Simulation summary

With r2SCAN, we obtain for Y4ScAu5 (P4/mmm) a mean atomic volume of 22.3 Å³/atom.

Calculations on Rh14CuZn (P4/mmm) with r2SCAN yield an average QTAIM charge of Rh of -0.05 e, an average QTAIM charge of Cu of 0.24 e and an average QTAIM charge of Zn of 0.51 e.

Calculations on YScP2 (R-3m) with r2SCAN yield an imaginary part of the interband dielectric function at 0.5 eV of 1.3, an imaginary part of the interband dielectric function at 0.75 eV of 0.34, an imaginary part of the interband dielectric function at 1 eV of 5.4, an imaginary part of the interband dielectric function at 1.25 eV of 13, an imaginary part of the interband dielectric function at 1.5 eV of 14 and an imaginary part of the interband dielectric function at 2 eV of 11.

With PET-OMAD-S (machine-learned potential), we obtain for TaSiGe (P3112) a mean atomic volume of 15.1 Å³/atom.

With r2SCAN, we obtain for Y2NiAl4Ge2 (I4/mmm) (-2.4% biaxial strain in the (110) plane) (remark: doubtful) an average DOS within approximately ±0.2 eV of the Fermi level of 0.328 states/eV per atom.

Calculations on ScCuAl (P-62m) with r2SCAN yield an electronic density of states at the Fermi level N(EF) of 0.37 per eV per atom.

With r2SCAN, we obtain for TiRuRhPt (Pmmm) a K0 of 265 GPa.

Calculations on Fe7Co (I4/mmm) with PBEsol yield a K0 of 206 GPa.

With r²SCAN + spin-orbit coupling, we obtain for Zn3In2Te6 (R3) (remark: The undoped crystal's own electrons and holes change the coefficient by 10 μV/K or more up to 10¹⁸ per cm³ at 900 K, and the second set's often at heavier doping and lower temperature too. Those values hang on the gap, and on giving electrons and holes the same relaxation time. r2SCAN usually makes a gap too narrow. HSE06 gives these bands a gap of 1.25 eV) a S (undoped, τ ∝ 1/DOS, 600 K) of -798 μV K⁻¹ and a S (undoped, τ ∝ 1/DOS, 900 K) of -519 μV K⁻¹.

Calculations on K6Fe2O5 (Cm) with r²SCAN+U yield a shear modulus of 10.7 GPa, an E-modulus of 29.1 GPa, a Poisson's ratio of 0.36, a theoretical density of 2.72 g cm⁻³, a bulk modulus −V(∂P/∂V) of 34.6 GPa and a universal anisotropy of 2.4.

With r²SCAN+rVV10, we obtain for ErTmGeI2 (R3m) a mean atomic volume of 31.2 Å³/atom.

Calculations on Cs2ZrI4Cl2 (C2/m) with r²SCAN+rVV10 yield a nearest-neighbour Zr–Cl distance of 2.44 Å, a nearest-neighbour Zr–I distance of 2.88 Å and a nearest-neighbour Cs–Cl distance of 3.56 Å.

With PET-MAD-S 1.6+D3(BJ) (machine-learned potential), we obtain for fluorite-type MgF2 (Fm-3m) an energy relative to the rutile phase of 153.2 meV atom⁻¹.

With r2SCAN, we obtain for Ba3Si4 (P42/mnm) a formation enthalpy of -0.51 eV/atom. Measurements on it find a formation enthalpy of -354.9 kJ/mol, or -0.5255 eV/atom (powder, Knudsen effusion vapour pressures).

With r²SCAN+rVV10 with HSE06 band edges, we obtain for a bilayer with PtSeTe on top of MoSeS (remark: this method failed a lab check: barrier for holes) a VBO (MoSeS relative to PtSeTe) of -1.336 eV.

With r2SCAN, we obtain for HfNbTi2N4 (Cmmm) a theoretical density of 8.432 g cm⁻³, a mean nearest-neighbour distance of 2.178 Å, a lattice parameter along the a axis of 6.188 Å, a lattice parameter b of 8.717 Å, a unit-cell edge length c of 3.090 Å and an average distance from the Nb site to its 6 nearest neighbors of 2.190 Å.

With r2SCAN, we obtain for the point defect Ag_Au in AuAl (Pnma) (12.5% Ag) (remark: doubtful: the cells may differ in a second way, such as a distortion that only some of them made, so their differences needn't come from the stated change) a lattice parameter along the a axis of 6.398 Å, a lattice parameter b of 3.357 Å, a unit-cell edge length c of 6.384 Å, an avg. dopant–NN distance (10 neighbors) of 2.836 Å and a volume change per atom of -0.730 %.

Calculations on Ba2Sr2Pt (P4/mmm) with r2SCAN yield a mean atomic volume of 48.8 Å³/atom.

With r2SCAN, we obtain for AgBi6O4(AsO4)4 (P-1) an effective density of states in the valence band at 300 K of 4.4e+20 cm^-3, a splitting between the top valence band and the next same-spin band of 0.26 eV and a separation of the valence-band edges of the two spin channels of 0.27 eV.

Calculations on the (100) surface of In2PSb (C2) (17.5 Å film) with HSE06 yield a γ_surf of 0.53 J/m2.

Calculations on La2NiCu3Ge4 (P-4m2) with r2SCAN yield a resistivity–mean free path product along the worst axis of 22.9 ×10⁻¹⁶ Ω m².

Calculations on Ti4Mn3Co (Pmmm) with r2SCAN yield an absorption cross section per particle volume (C_abs/V) for a small sphere immersed in water, 400 to 700 nm of 12 μm²/μm³ and an absorption cross section per particle volume (C_abs/V) for a small sphere immersed in water, 700 to 1350 nm of 6.2 μm²/μm³.

Calculations on AgAsSe (Pnma) with r²SCAN+rVV10 yield a nearest-neighbour As–Se distance of 2.37 Å and a nearest-neighbour Ag–As distance of 2.56 Å.

With HSE06, we obtain for BaAu2Te2S6 (P-1) a calculated minimum direct band gap of 2.73 eV, a calculated electronic band gap Eg with SOC included of 2.46 eV and a calculated Eg^dir (with SOC) of 2.60 eV.

Calculations on BiAuO2 (Pnma) with r2SCAN yield a total magnetic moment per atom of 0.00 μB per atom.

With r2SCAN, we obtain for Ti4GaSb (P4/mcc) a N_3d(EF) of Ti in states/(eV·Ti atom) of 0.73, a N_4s(EF) of Ga in states/(eV·Ga atom) of 0.003, a N_4p(EF) of Ga in states/(eV·Ga atom) of 0.12, a N_5s(EF) of Sb in states/(eV·Sb atom) of 0.007 and a N_5p(EF) of Sb in states/(eV·Sb atom) of 0.068.

Calculations on KAl5S8 (C2/m) with r2SCAN yield an effective mass of electrons of 0.83 m_0.

With r2SCAN, we obtain for EuAl2S4 (Cccm) an rms displacement of Eu along the a axis at 298 K of 0.124 Å, an rms vibrational amplitude of Eu in the b direction at 298 K of 0.104 Å, a Eu c-axis RMS displacement at 298 K of 0.101 Å, an rms displacement of Al along the a axis at 298 K of 0.077 Å, an rms vibrational amplitude of Al in the b direction at 298 K of 0.103 Å and an Al c-axis RMS displacement at 298 K of 0.104 Å.

With r²SCAN with HSE06 band edges, we obtain for the point defect Cd_K in B1 KH (in equilibrium with the phases into which the crystal would decompose) (remark: further charges may be stable) a formation energy (charge +1, Fermi level at VBM) of -0.86 eV, a formation energy (charge 0, Fermi level at VBM) of 2.17 eV and a formation energy (charge -1, Fermi level at VBM) of 5.08 eV.

With HSE06 + spin-orbit coupling, we obtain for n-type conduction in Hf2(CN2)N2 (P-3m1) a Seebeck coefficient (1e+18 cm⁻³ doping, 900 K) of -698 μV K⁻¹, a Seebeck coefficient (1e+19 cm⁻³ doping, 900 K) of -500 μV K⁻¹, a Seebeck coefficient (1e+20 cm⁻³ doping, 900 K) of -302 μV K⁻¹ and a Seebeck coefficient (1e+21 cm⁻³ doping, 900 K) of -114 μV K⁻¹.

Calculations on SrMg8Rh4 (I4/mmm) with r2SCAN yield a reflectance dip wavelength of 430 nm and a reflectivity at the dip of 46 %.

With r²SCAN+SOC, we obtain for Nb4RuMo3 (P4/mmm) an average DOS within approximately ±0.2 eV of the Fermi level of 0.585 states/eV per atom.